AgInO8S2 (C2/m), Ag_i
functional: DD-RSH-CAM
(+/-) charge transition level above the VBM: 5.27 eV
(+/-) charge transition level below the CBM: 1.81 eV

AlHg2KS4 (I222), under an applied pressure of 0.5 GPa
functional: DFT (r2SCAN)
remark: without LO-TO splitting
highest phonon wavenumber at q = 0 (without LO–TO splitting): 438 1/cm

BN (boron nitride) (F-43m), Cu_i, Δμ at the growth limit of lowest defect ΔH_f
functional: r²SCAN with HSE06 band edges
E_form (E_F at midgap): 13.93 eV

Au4BaMgZn2 (R-3m)
functional: DFT (r2SCAN)
electric field gradient V_zz at Ba: -9.50 ×10²¹ V/m²
(V_xx − V_yy)/V_zz at the Ba site: 0.00
absolute value of the nuclear quadrupole coupling constant of barium: 54.2 MHz
frequency of the uppermost Ba NQR line: 27.1 MHz
electric field gradient V_zz at Mg: 0.03 ×10²¹ V/m²
electric field gradient V_zz at Zn: 4.96 ×10²¹ V/m²

Ca3CuIrO6 (C2/c), at 600 K
functional: DFT (r2SCAN)
intragrain lattice thermal conductivity along a for a grain size of 100 nm: 1.9 W/m-K
lattice thermal conductivity κ_L of an individual 100 nm crystallite along the b axis: 1.2 W/m-K
lattice thermal conductivity κ_L of an individual 100 nm crystallite along the c axis: 1.9 W/m-K

GeP4SiZn2 (I-4), Sn_Si
functional: the study of a defect (r²SCAN, against HSE06's band edges)
defect formation energy E_f (E_F at midgap, most favorable chemical potentials): 0.31 eV
formation energy of the defect on its preferred site (Fermi level at midgap, most favourable chemical potentials): 0.31 eV

B2InNiO6 (P-1)
functional: r²SCAN+U
electric field gradient V_zz at Ni: -5.82 ×10²¹ V/m²
(V_xx − V_yy)/V_zz at the Ni site: 0.13
absolute value of the nuclear quadrupole coupling constant of nickel: 22.8 MHz
frequency of the uppermost Ni NQR line: 11.4 MHz
electric field gradient V_zz at In: -8.70 ×10²¹ V/m²
(V_xx − V_yy)/V_zz at the In site: 0.26

InLaS3 (Pnma), conduction electrons
functional: r²SCAN+SOC
max. power factor/τ (T = 300 K): 7.2 ×10¹⁰ W/(m K² s)
max. power factor/τ (T = 600 K): 17 ×10¹⁰ W/(m K² s)
max. power factor/τ (T = 900 K): 23 ×10¹⁰ W/(m K² s)

ScGaTiO5 (Pnma), no spin
functional: r²SCAN+U
volume per atom: 11.8 Å³ per atom

As8Hf4Ni3 (P-4m2)
functional: DFT (r2SCAN)
energy width ΔE of the hyperbolic window: 0.00 eV
average interband dielectric loss factor ε″ over the 800–2500 nm band: 43

ZrTe3 (zirconium tritelluride) (P21/m)
functional: r²SCAN+rVV10
resistivity × MFP, worst axis: 339 ×10⁻¹⁶ Ω m²

1T-vanadium diselenide, -1% axial strain in the [0001] direction
functional: HSE06+D3(BJ)
lowest optical phonon frequency at Γ (imaginary shown as negative): 155.3 1/cm

SbSeU (P4/nmm)
functional: DFT-PBEsol
net magnetization: 0.86 Bohr magnetons per atom
measured: saturation moment per atom 0.56 μB (5 K, spontaneous moment from easy-axis magnetisation)

Y3InO6 (R-3), interstitial O, in the growth that favours it most
functional: r²SCAN with HSE06 band edges
formation energy (charge +2, Fermi level at VBM): 1.18 eV
formation energy (charge +1, Fermi level at VBM): 1.24 eV
formation energy (charge 0, Fermi level at VBM): 1.98 eV
formation energy (charge -1, Fermi level at VBM): 4.63 eV
formation energy (charge -2, Fermi level at VBM): 6.75 eV

BaSiO3 (R-3m)
functional: DFT (r2SCAN)
highest polar longitudinal optical phonon frequency: 813 1/cm

Ag2CuO6Pd3 (P2/m)
functional: HISS
lowest optical phonon frequency at Γ (imaginary shown as negative): -99.20 1/cm